Simulation summary

Q: What does DFT-r2SCAN give for CaAgZnSi2 [I-4m2]?
A: The theoretical band gap is 0.0 eV.

Q: What does DFT-HSE06 give for TlCrP$_2$Se$_7$ [C2, No. 5]?
A: The theoretical band gap is 2.2 eV.

Q: What does DFT-HSE06 give for PuPt [R$\bar{3}$m, No. 166] (remark: not the ground state)?
A: The theoretical band gap is 0.0 eV.

Q: What does HSE06+D3 give for Pt$_2$P$_8$IF$_{23}$ [Cm, No. 8]?
A: The theoretical band gap is 4.6 eV.

Task: estimate the evGW0 result for ZrGeTe$_4$ [Cmc2$_1$, No. 36] (at the r2SCAN+rVV10 geometry).
Answer: theoretical band gap 0.8 eV
When it is measured, the band gap is 0.5 eV (photoresponse onset).

Task: estimate the DFT-r2SCAN result for CuInW2O8 [C2/c].
Answer: theoretical band gap 0.8 eV

Task: estimate the B3LYP result for ilmenite-type NiTiO$_3$.
Answer: theoretical band gap 4.5 eV

Q: What does DFT-HSE06 give for ZnCoF$_6$ [P$\bar{3}$1c, No. 163]?
A: The theoretical band gap is 3.6 eV.